Calculated properties

- Pd2Ge3 in Pnma: r2SCAN meta-GGA volume 17.2 Å³/atom
- HfRhZn11 in C2/m: r2SCAN meta-GGA volume 14.6 Å³/atom
- VGaO3 in R-3: r2SCAN meta-GGA volume 9.9 Å³/atom
- RbFeF6 in R-3m, spins parallel: WC volume 16.0 Å³/atom
- Sr4SbTe2Cl in I4/mmm, biaxial ε_∥ = -2.4%, (100) plane: r2SCAN meta-GGA volume 34.9 Å³/atom
- Zr2NbGe6 in C222: r2SCAN meta-GGA volume 17.4 Å³/atom
- Ta3Nb2In in C2/m: r2SCAN meta-GGA volume 18.6 Å³/atom
- Zr3TiV4Ge4 in I4mm: r²SCAN+D3(BJ)-ATM volume 16.2 Å³/atom
- OsIr3 in Cmmm: DFT (PBEsol) volume 14.0 Å³/atom
- Ir3Te4Se2 in C2/m: r2SCAN meta-GGA volume 22.7 Å³/atom
- CSe in P213: r²SCAN+rVV10 volume 28.4 Å³/atom
- TiTaIr2 in Pm: r²SCAN+SOC volume 15.7 Å³/atom
- RhHf in Pm-3m: DFT (PBEsol) volume 17.0 Å³/atom [measured: volume = 16.80 Å³/atom (diffraction)]
- SrScAu in P4/nmm: r2SCAN meta-GGA volume 28.6 Å³/atom
- Mg3Pd6Ag2Au in C2/m: DFT (PBEsol) volume 15.5 Å³/atom
- Ti2Co2In in P4/mbm: r2SCAN meta-GGA volume 14.7 Å³/atom
- TaNi4Cu in F-43m: r²SCAN+SOC volume 11.7 Å³/atom
- Zr3Ni5 in Cmcm: r2SCAN meta-GGA volume 14.8 Å³/atom
- Mg2SnSb2 in P-3m1: r²SCAN+rVV10 volume 28.1 Å³/atom
- Ba6PdAu2 in P21/c: r2SCAN meta-GGA volume 44.5 Å³/atom
- Mg6CuAg in I4/mmm: r2SCAN meta-GGA volume 19.5 Å³/atom
- HfPt5Al in P4/mmm: DFT-LDA volume 15.6 Å³/atom
- rhombohedral CdSnO3: HSE06+D3 volume 12.7 Å³/atom
- HoIn7Sb24S48 in Cm: HSE06+D3 volume 24.5 Å³/atom
- rock-salt CsF in Fm-3m, -0.8% uniaxial strain parallel to [001]: r2SCAN meta-GGA volume 27.1 Å³/atom [measured: unstrained CsF (Fm-3m): volume = 27.11 Å³/atom (diffraction)]
- NaBaLaWO6 in Pnnn: HSE06 hybrid DFT volume 15.0 Å³/atom
- BaIr2O6 in P-31m: DFT (PBEsol) volume 14.8 Å³/atom
- K2NiH4 in I4/mmm: r2SCAN meta-GGA volume 12.8 Å³/atom
- Zr3MnAl3Ge2 in P-62m: r2SCAN meta-GGA volume 17.2 Å³/atom
- RbSnSb in R3m: PET-MAD-S 1.6 (machine-learned potential) volume 39.0 Å³/atom
- Hf5Co2Ir in I4/mcm: r2SCAN meta-GGA volume 17.9 Å³/atom
- Rb2ScV3F12 in R-3m: r²SCAN+U volume 16.3 Å³/atom